DFT results

Compound & Symmetry & System & Functional & Remark & Calculated smallest direct gap [eV] & measured \\
\hline
Y$_{2}$GaInN$_{4}$ & Cmmm & - & HSE06 & doubtful: the cell's symmetry or starting geometry may have kept it from a lower structure & 1.524 & - \\
ordered In$_{0.75}$Ga$_{0.25}$Se & R3m & +1.6% [11-20] uniaxial strain & r2SCAN+D3(BJ)-ATM & - & 0.684 & - \\
CsGaSe$_{3}$ & Cc & - & N12-SX & - & 2.923 & CsGaSe3 (P21/c): optical gap = 2.17 eV (at an unstated temperature, by diffuse reflectance, on a powder) \\
magnesium sulfide & R3m & - & HSE06 & - & 4.544 & - \\